With r2SCAN+U, we obtain for Bi$_2$O$_{24}$P$_6$V$_3$ (#1) an elastic constant (C44) of 45.0 GPa, an elastic constant (C55) of 48.7 GPa, an elastic constant (C66) of 37.7 GPa, an elastic constant (C14) of 8.3 GPa, an elastic constant (C15) of -1.2 GPa and an elastic constant (C16) of 3.6 GPa.

Calculations on AsF$_9$OS (#62) with r2SCAN+rVV10 yield a formation energy of -2.02 eV/atom.

With DFT (r2SCAN), we obtain for HfTi$_2$Zn (#123) a sizes of spin moments (with spin-orbit coupling, Ti) of 0.78 μB.

Calculations on stannite CuInS$_4$Zn$_2$ with r2SCAN + spin-orbit coupling (remark: The undoped crystal's own electrons and holes change the coefficient by 10 μV/K or more up to 10¹⁸ per cm³ at 900 K, and the second set's often at heavier doping and lower temperature too. Those values hang on the gap, and on giving electrons and holes the same relaxation time. r2SCAN usually makes a gap too narrow. HSE06 gives these bands a gap of 2.04 eV) yield a undoped Seebeck coefficient with scattering by density of states (900 K) of -618 μV/K.

With SevenNet-l3i5 (machine-learned potential), we obtain for Ba$_2$Bi$_2$O$_2$Se$_3$ (#12) a volume of 27.5 Å³/atom. In experiments on Ba2Bi2O2Se3 (P21/c), the volume is 26.45 Å³/atom (295 K, diffraction).

With DFT (r2SCAN), we obtain for Mg$_3$O$_5$Ti (#5) a density of 3.59 g/cm³, an energy above competing phases of 38 meV/atom and a cohesive energy of 5.75 eV/atom.

Calculations on F$_6$NiPbTl$_2$ (#59) with r2SCAN+U yield an electron mass (along a) of 0.62 m_e, an electron mass (along b) of 0.68 m_e and an electron mass (along c) of 2.4 m_e.

With DFT (r2SCAN), we obtain for AgAl$_2$Au$_2$Sr (#164) a states at the Fermi level per eV per atom of its element (Sr 4d) of 0.28, a states at the Fermi level per eV per atom of its element (Ag 4d) of 0.049, a states at the Fermi level per eV per atom of its element (Au 5d) of 0.067 and a states at the Fermi level per eV per atom of its element (Al 3p) of 0.36.

Calculations on InLaPt (#189) with DFT (r2SCAN) (remark: metallic, and in good metals electrons carry most of the heat) yield an electronic thermal conductivity by Wiedemann Franz at 300 K of 11 W/(m K), a bulk over shear modulus of 2.98, a longitudinal sound speed of 3.62 km/s, a transverse sound speed of 1.74 km/s, a mean sound speed of 1.96 km/s, a Debye temperature of 202 K and a minimum lattice thermal conductivity of 0.47 W/(m K).

With r2SCAN + spin-orbit coupling, we obtain for Al$_2$CoNi (#123) an orbital moments (spins along c, Ni) of 0.002 μB and an orbital moments (spins along a, Ni) of 0.005 μB.

With DFT (r2SCAN), we obtain for GaInIr (#189) a resistivity times mean free path along worst axis of 15.1 ×10⁻¹⁶ Ω m².

Calculations on CuMgP4O12 (C2/c) (at 300 K) with DFT (r2SCAN) yield a cubic forces at classical thermal displacements percent of harmonic of 13.